We ran B3LYP on BaCuSF (barium copper sulfur fluoride) [P4/nmm] and found that its calculated least direct gap is 3.18 eV. Experimentally, it has a band gap of 3.2 eV (optical measurement).
When cesium cadmium aluminum fluoride (CsCdAlF<sub>6</sub>) [Imma] is calculated with HSE06 hybrid DFT, the calculated least direct gap is 6.82 eV and the calculated band gap with spin-orbit coupling is 6.82 eV.
We ran HSE06 hybrid DFT on strontium manganese niobium oxide (Sr<sub>2</sub>MnNbO<sub>6</sub>) [I4/mmm] and found that its calculated least direct gap is 2.74 eV.
When TlCuI<sub>2</sub>Br<sub>6</sub> [P-1] is calculated with r2SCAN+rVV10, the calculated least direct gap is 0.12 eV and the calculated band gap with spin-orbit coupling is 0.00 eV.